Computed values

formula; space group; case; method; remark; result; lab value
MnLiSiO4; Cmcm; -; r2SCAN+U; -; calculated least direct gap 1.07 eV; -
NiSnSbAs; P-1; -; r2SCAN; -; "density 7.13 g/cm³; energy above competing phases 25 meV/atom; cohesive energy 3.48 eV/atom; states at Fermi level 0.30 per eV per atom"; -
K2SO4; P-3m1; -; HSE06; -; calculated least direct gap 7.10 eV; -
Sc2YN3; I4/mmm; -; PBEsol; -; "elastic constant C33 392.3 GPa; elastic constant C44 146.2 GPa; Poisson's ratio (Hill average) 0.196; longitudinal speed of sound in a polycrystal 8.819 km/s; transverse speed of sound in a polycrystal 5.423 km/s; elastic Debye temperature 771.5 K"; -
PbO; Pnma; -; HSE06; -; calculated least direct gap 2.81 eV; PbO (P4/nmm): smallest direct gap 2.84 eV (300 K, optical absorption)
brucite Mg(OH)2; P-3m1; -; r2SCAN; -; formation energy -1.87 eV per atom; formation enthalpy -925.5 kJ/mol (brucite, 298.15 K)
CaCSe3; R-3c; -; MACE-MPA-0 (machine-learned potential); "doubtful: it relaxed to a cell whose proportions differ from the given one's by over 8%; without LO-TO splitting"; highest zone-center phonon 650 cm⁻¹; -
TiS3C2N2; P1; -; r2SCAN; -; electronic permittivity 5.68; -
ZnLiPS4; I-4; (100) face, t_film = 11.4 Å; PBE; -; surface ionization energy 6.06 eV; -
sodium gallium nitride Na8Ga26N25; P3m1; -; r2SCAN; -; volume 13.8 Å³ per atom; -
cesium potassium oxide CsKO; P2_1/c; -; r2SCAN; -; calculated least direct gap 1.61 eV; -
hafnium sulfide HfS2; I4/m; -; r2SCAN; -; magnetic moment 0.00 μB per atom; -
Hf2Ag7 intermetallic; I4/mmm; -; r2SCAN; -; "shear modulus 37 GPa; Young's modulus 100 GPa"; -
HfWN2; P-6m2; -; PET-OMat-S (machine-learned potential); -; formation energy -0.93 eV per atom; -
LiInRh4O8; F-43m; -; r2SCAN; -; magnetic moment 0.00 μB per atom; -
MgTiRh2 intermetallic; Fm-3m; -; linear response in PBEsol; -; electron-phonon coupling λ 0.06; -